## bilayer with LaOBr on top of MoSi₂N₄
HSE06 with r2SCAN's spin-orbit shift results
calculated band gap of MoSi₂N₄: 2.40 eV
calculated band gap of LaOBr: 5.54 eV

## Ta4ZnGeC2 (P-6m2)
r²SCAN results
unscreened plasma energy of the conduction electrons: 3.18 eV
lowest principal unscreened plasma frequency: 2.95 eV
lowest plasmon energy: 21.45 eV
solar energy absorption of an opaque layer: 43 %
luminous transmittance of a 10 nm thick film: 25 %
width of the photon-energy range with hyperbolic dispersion: 0.00 eV

## alpha-Al2O3 (R-3c), interstitial H next to interstitial O
HSE06 results
remark: the host may rearrange around H_i–O_i(-3)
metastable E(−3/−2) - E_VBM: 5.17 eV
metastable E_CBM - E(−3/−2): 2.93 eV

## rutile TiO2 (P42/mnm)
AM05 results
volume per atom: 10.4 Å^3/atom
lab value: volume 10.38 Å³/atom (diffraction)

## Au₃Sn₂Si (C2/c, #15)
r²SCAN results
main component Vzz of the EFG tensor at Sn: -13.2 ×10²¹ V/m²
η of the EFG at Sn: 0.19
main component Vzz of the EFG tensor at Si: -4.12 ×10²¹ V/m²
η of the EFG at Si: 0.46

## BiTa₂O₆F (Imma, #74)
r²SCAN results
remark: has imaginary modes
softest phonon mode frequency (negative if unstable): -156 cm⁻¹
maximum phonon frequency: 911 cm⁻¹

## Cu₃SbSe₄ (P4̄3m, #215)
HSE06 results
calculated band gap with SOC: 0.00 eV
lab value: Cu3SbSe4 (I-42m): band gap 0.3 eV (direct, approximate)

## YPd₄Al₈ (I4/mmm, #139)
r²SCAN results
Y 4d electron count per atom (filled states): 2.3
centroid of the occupied Y 4d PDOS (EF = 0): -2.53 eV
Pd 4d electron count per atom (filled states): 9.3
centroid of the occupied Pd 4d PDOS (EF = 0): -4.31 eV
Al 3p electron count per atom (filled states): 2.2
centroid of the occupied Al 3p PDOS (EF = 0): -3.97 eV